Compound & Space group & Case & Functional & Calculated E$_g$ [eV] & measured \\
\hline
Cu$_2$Na$_4$PSb & Amm2 & - & HSE06 & 1.22 & - \\
AlMn$_2$B$_2$ MAB phase & Cmmm & spins parallel & HSE03 & 0.00 & AlMn2B2 (Cmmm): band gap = 0 eV (metallic, no gap) \\